- PtTcZrSc (space group F-43m): DFT-r2SCAN volume 17.5 Å³ per atom
- zincblende CdTe (space group F-43m), +1.5% (001) biaxial strain: DFT (LDA) volume 33.2 Å³ per atom; vs experiment: unstrained CdTe (F-43m): volume 34.01 Å³/atom (diffraction)
- L10 PdAu (space group P4/mmm): DFT (LDA) volume 15.5 Å³ per atom
- Ti6ScCl16 (space group P-3m1): r2SCAN+rVV10 volume 21.1 Å³ per atom
- Ti2CBi2 (space group P63/mmc): DFT-r2SCAN volume 20.9 Å³ per atom
- Ni2TeO6 (space group P42/mnm): MACE-MPA-0 (machine-learned potential) volume 10.8 Å³ per atom
- antiperovskite Li3SeF: r2SCAN+rVV10 volume 12.3 Å³ per atom
- LuNiBC (space group P4/nmm): DFT-PBEsol volume 11.1 Å³ per atom
- hexagonal-diamond Ge (space group P63/mmc), at 6 GPa: PET-OMAD-S (machine-learned potential) volume 21.1 Å³ per atom; vs experiment: Ge (Fd-3m) at ambient pressure: volume 22.63 Å³/atom (diffraction)
- SrS2 (space group C2/c): DFT-r2SCAN volume 25.7 Å³ per atom
- YLiRb2F6 (space group Fm-3m): DFT-HSE06 volume 15.9 Å³ per atom
- OsO2 (space group P42/mnm), +1% (001) biaxial strain: DFT-PBEsol volume 10.7 Å³ per atom; vs experiment: unstrained OsO2 (P42/mnm): volume 10.75 Å³/atom (diffraction)